Task: estimate the r²SCAN+rVV10 result for monoclinic As2Ba6OP in P2_1/c, #14.
Answer: ρ × λ (worst axis) 251 ×10⁻¹⁶ Ω m² and transport spin polarisation 79 %

Q: What does rVV10 give for NBrCl in P-1?
A: The calculated band-gap energy is 1.47 eV.

Task: estimate the r²SCAN+U result for FeF4 in Fdd2.
Answer: compression modulus 33 GPa

Task: estimate the r2SCAN meta-GGA result for LaRhGe2 in Cmcm.
Answer: V/N 20.7 Å³/atom

Task: estimate the r2SCAN meta-GGA result for SrLa4Pt4 in I4/m.
Answer: elastic constant C16 6.7 GPa

Q: What does r2SCAN meta-GGA give for orthorhombic Al4CuRhY2 in Amm2, #38?
A: The formation energy per atom is -0.71 eV atom⁻¹.

Task: estimate the Eliashberg theory (on r²SCAN's linear response, with PBEsol's spin-orbit correction) result for NaCl-type SbSn.
Answer: linear specific heat coefficient γel (r2SCAN, incl. any SOC correction) 3.24 mJ/(mol K²), r2SCAN superconducting critical temperature from the anisotropic Eliashberg equations with any spin–orbit coupling (SOC) correction applied 2.6 K, dimensionless e-ph coupling constant 0.67, superconducting Tc within the isotropic approximation to Eliashberg theory 2.6 K, spread of the SC gap Δ(k) over the FS (r2SCAN, incl. any SOC correction) 34 % and clean-limit λL (r2SCAN, SOC-corrected where applicable) 30 nm
As measured, SbSn (phase not stated) has a superconducting temperature of 1.42 K. As measured, SbSn (alloy, R-3m) has an electron–phonon coupling constant of 0.52 (by McMillan's formula, inverted McMillan formula).

Task: estimate the DFT (PBEsol) result for Ga4AlP4As in Imm2 (+0.8% biaxial strain in the (010) plane).
Answer: lowest optical phonon frequency at Γ (imaginary shown as negative) 67.13 cm⁻¹

Task: estimate the r2SCAN meta-GGA result for orthorhombic Ir6NiRh5 in Immm, #71.
Answer: magnetic moment on the nickel atom 0.71 μ_B

Task: estimate the r²SCAN shifted to the HSE06 gap result for Si in Cm.
Answer: index of refraction at 589 nm for light polarized 15° from the c-axis 3.73, index of refraction at 589 nm along a principal axis tilted 11° from a 3.85 and n (E ∥ b, λ = 589 nm) 3.87
As measured, Si (Fd-3m) has a refractive index of 3.5 (typical value).

Q: What does r²SCAN+rVV10 give for amorphous Zn41In38Sn21 oxide (remark: a learned potential made the glass; this method failed its lab check; its conductivities tend to be low)?
A: The thermal conductivity (Allen-Feldman, 100 K) is 0.464 W/m·K, the thermal conductivity (Allen-Feldman, 150 K) is 0.603 W/m·K, the thermal conductivity (Allen-Feldman, 200 K) is 0.698 W/m·K, the thermal conductivity (Allen-Feldman, 250 K) is 0.762 W/m·K, the thermal conductivity (Allen-Feldman, 400 K) is 0.859 W/m·K and the thermal conductivity (Allen-Feldman, 500 K) is 0.887 W/m·K.

Task: estimate the r2SCAN meta-GGA result for cubic La6Mg23Ru in Fm-3m, #225.
Answer: CIELAB lightness L* 87, a* 0.00, CIE b* 5 and metric chroma C*ab 5